Simulation summary

Task: estimate the PBEsol+DMFT at 600 K result for rhombohedral Hf1 Mn1 O3 (space group R3c, No. 161) (double counting: following, kelvin: 600).
Answer: magnetic ions' share of the states at the poorer edge of the gap by DMFT, taken as 0 if there is no gap or a wide band sets it 7 % and mean lasting moment of the Mn atoms by DMFT 4.8 μB

Task: estimate the DFT (PBE) result for A15 Nb3Au.
Answer: density of states within about 0.2 eV of the Fermi level 1.458 states/eV per atom

Task: estimate the HSE06 hybrid DFT result for Sn2SiN4 (space group Fd-3m).
Answer: energy of formation 0.01 eV/atom

Task: estimate the HSE06 hybrid DFT result for Cs2KYF6 (space group Fm-3m).
Answer: net moment 0.00 μB/atom

Task: estimate the r²SCAN+rVV10, averaged at 300 K result for AsTeBr (space group C2/m).
Answer: mean hole mass 0.70 mₑ

Task: estimate the the Bethe-Salpeter equation (on r²SCAN's bands) result for rhombohedral Br5 Cs4 Tl1 (space group R-3m, No. 166) (gap: HSE06).
Answer: binding energy of the lowest singlet exciton by the Bethe-Salpeter equation 1.145 eV, height of the first bright exciton above the lowest singlet 0.000 meV, total oscillator strength of the first bright exciton 6.43 per nm³, best-polarised oscillator strength of the first bright exciton 9.6 per nm³ and height of the lowest singlet exciton above the lowest triplet 315.5 meV

Task: estimate the r2SCAN meta-GGA result for tetragonal Be4 La1 N4 Na1 (space group P4/mcc, No. 124).
Answer: density 3.75 g/cm³ and cohesive energy 5.08 eV/atom

Task: estimate the r2SCAN meta-GGA result for Rb2CrHf2O6 (space group C2/m).
Answer: volume 15.9 Å³/atom

Task: estimate the r2SCAN meta-GGA result for cubic LuH2.
Answer: lowest optical phonon at the zone centre (negative if imaginary) 975.6 cm⁻¹, electron-phonon coupling constant λ 0.335 and electrons' mean free path at 300 K 10.01 nm

Q: What does r²SCANh give for rhombohedral Ca2 Nb1 O6 Y1 (space group R3, No. 146)?
A: The energy of formation is -3.39 eV/atom.

Q: What does VASP (PBE+U) give for Ca in Ga30In6N36?
A: The level above the valence edge is 0.5870 eV, the log10 of the hole capture coefficient is -5.64 cm³/s, the DLTS peak temperature is 253 K and the luminescence energy is 1.49 eV.

Q: What does r²SCAN+rVV10 give for orthorhombic K1 Sb1 Sn1 Sr3 (space group Pmc2_1, No. 26)?
A: The energy of formation is -0.80 eV/atom.

Experiment gives Al1 Li1 O4 Si1 (eucryptite) a density of 2.67 g/cm³ (specific gravity).
Task: estimate the r2SCAN meta-GGA result for tetragonal Al1 Li1 O4 Si1 (space group I-4, No. 82).
Answer: density 2.60 g/cm³

Q: What does evGW0 give for rhombohedral O6 Te1 Zn3 (space group R3, No. 146)?
A: The calculated band gap is 3.81 eV.

Task: estimate the r2SCAN meta-GGA result for cubic Cr2 H6 Na1 (space group Fm-3m, No. 225).
Answer: energy of formation -0.05 eV/atom

Q: What does r2SCAN meta-GGA give for NaLiTeO4 (space group P2/m) (remark: without LO-TO splitting)?
A: The top optical phonon is 750 cm-1.

Q: What does r2SCAN meta-GGA give for tetragonal Ca2 O1 Sn1 Sr1 (space group P4/mmm, No. 123)?
A: The density is 4.18 g/cm³, the energy above competing phases is 29 meV/atom, the cohesive energy is 4.16 eV/atom and the states at Fermi level is 0.01 per eV per atom.

Task: estimate the LDA+SOC result for L12 TiPd3 (space group Pm-3m, No. 221) (remark: doubtful).
Answer: density of states within about 0.2 eV of the Fermi level 0.315 states/eV per atom

Experiment gives MgLa (Pm-3m) a volume of 31.29 Å³/atom (diffraction).
Q: What does PET-OMat-S (machine-learned potential) give for B2 MgLa (space group Pm-3m)?
A: The volume is 31.3 Å³/atom.

Task: estimate the DFT (PBE) result for cubic Nb3 Sn1 Ti4 (space group Im-3m, No. 229).
Answer: bulk modulus 133 GPa

When Mg3 Sb2 (P-3m1) is measured, the band gap is 0.8 eV.
Q: What does HSE06@PBE give for trigonal Mg3 Sb2 (space group P-3m1, No. 164)?
A: The calculated band gap is 0.65 eV.

Q: What does a learned potential, quasi-harmonic to first order, on a structure that the potential relaxed and DFT didn't give for orthorhombic B4 Co1 Sc1 (space group Pbam, No. 55)?
A: The thermal expansion along c at 300 K by a learned potential is 10.2 10⁻⁶/K.

Task: estimate the r2SCAN meta-GGA result for modified pyrochlore RbFe2F6.
Answer: energy of formation -2.71 eV/atom

Q: What does r2SCAN meta-GGA give for triclinic Fe2 N4 Na3 (space group P-1, No. 2)?
A: The shear modulus is 29 GPa and the Young's modulus is 74 GPa.